| formula | space group | system | theory | remark | result | observed |
|---|---|---|---|---|---|---|
| Sc4C2F | R-3m | - | r2SCAN meta-GGA | - | number of electrons in occupied 3d states per Sc atom 1.7; Sc 3d-band center vs. EF (occupied states) -2.49 eV; number of electrons in occupied 2p states per C atom 3.5; C 2p-band center vs. EF (occupied states) -2.67 eV; number of electrons in occupied 2p states per F atom 5.6; F 2p-band center vs. EF (occupied states) -9.07 eV | - |
| Hf3ZrRh2 | P4/mmm | (110) surface, 9.2 Å film | BEEF-vdW | - | theoretical band-gap energy 0.00 eV | - |
| Al₄Ag₂Ni | I4mm, #107 | - | EAM (force field) | - | atomic volume 16.0 Å^3/atom | - |
| HfSe | I4₁md, #109 | - | vdW-DF3-opt1 | without LO-TO splitting | ω_max(Γ) 223 cm^-1 | - |
| Pd₄Ru₃La₂ | Fmmm, #69 | - | MACE-MPA-0 (machine-learned potential) | without LO-TO splitting | ω_max(Γ) 214 cm^-1 | - |
| C₂HgN₂S₂ | C2/m, #12 | external pressure of 2 GPa | rVV10 | without LO-TO splitting | ω_max(Γ) 2063 cm^-1 | C2HgN2S2 (C2/m) at ambient pressure: highest zone-centre phonon 2112 cm⁻¹ (Raman spectroscopy) |
| LaTe2O5Br | I4/mmm | - | r2SCAN+rVV10 shifted to the HSE06 gap | - | ordinary refractive index at 589 nm 2.56; nc(589 nm) 2.32 | - |
| La₂OSeF₂ | R3̄m, #166 | n-type carriers | r2SCAN with spin–orbit coupling | - | max. power factor/τ (T = 300 K) 7.0 ×10¹⁰ W/(m K² s); max. power factor/τ (T = 600 K) 11 ×10¹⁰ W/(m K² s); max. power factor/τ (T = 900 K) 12 ×10¹⁰ W/(m K² s) | - |